First-principles data

r2SCAN gives tetragonal CeMgSn$_{2}$ [I$\bar{4}$2m] a heat of formation of -0.57 eV/atom.
rVV10 predicts that tetragonal Cu$_{2}$RhCo$_{4}$Ni [P4/mmm] has a heat of formation of 0.12 eV/atom.
r2SCAN predicts that tetragonal BaTiCuAs$_{2}$ [I$\bar{4}$m2] has a heat of formation of -0.97 eV/atom.
r2SCAN+rVV10 predicts that CdS [R3m] has a heat of formation of -0.79 eV/atom. Experiment gives CdS (P63mc) a formation enthalpy of -161.9 kJ/mol (single crystal, 298 K).
r2SCAN+rVV10 gives trigonal InGeO$_{3}$ [P$\bar{3}$1m] a heat of formation of -1.70 eV/atom.
r2SCAN predicts that Zr2Cu3 [P4/nmm] has a heat of formation of -0.12 eV/atom.
HSE06 gives triclinic AgHg$_{2}$ScSe$_{2}$S$_{2}$ [P1] (remark: doubtful: it includes the strain energy of another functional's geometry) a heat of formation of -0.72 eV/atom.
HSE06 predicts that beta-Si$_{3}$N$_{4}$ [P6$_{3}$/m] has a heat of formation of -1.19 eV/atom. As measured, it has a formation enthalpy of -828 kJ/mol (powder, 298.15 K, fluorine combustion calorimetry).
WC predicts that hexagonal La$_{2}$CoNi [P$\bar{6}$m2] (m/n superlattice, m = 4, n = 4) (remark: doubtful: it includes the strain energy of another functional's geometry) has a heat of formation of -0.03 eV/atom.
PET-MAD-S 1.6 (machine-learned potential) predicts that orthorhombic ordered Cd$_{0.75}$Mg$_{0.25}$S$_{0.5}$Te$_{0.5}$ [Pmm2] has a heat of formation of -0.84 eV/atom.
PBEsol gives Au4Ag3CdIn [P-1] (P-1 order with 67% unlike pairs) a heat of formation of -0.13 eV/atom.
r2SCAN+rVV10 gives C13H14N6O2 [P-1] a heat of formation of -0.10 eV/atom.
MACE-MPA-0 (machine-learned potential) predicts that monoclinic ordered Cd$_{0.4}$Zn$_{0.6}$S$_{0.2}$Se$_{0.8}$ [Cm] has a heat of formation of -0.69 eV/atom.
r2SCAN+U+rVV10 predicts that triclinic BaCrSn$_{2}$F$_{8}$ [P$\bar{1}$] has a heat of formation of -2.95 eV/atom.
r2SCAN gives hexagonal Sc$_{2}$(SeO$_{3}$)$_{3}$ [P6$_{3}$/m] a heat of formation of -1.94 eV/atom. As measured, Sc2(SeO3)3 (amorphous) has a formation enthalpy of -660.91 kcal/mol, or -2.0471 eV/atom (298 K, solution calorimetry).
r2SCAN+rVV10 gives tetragonal CsAuBr3 perovskite a heat of formation of -1.03 eV/atom.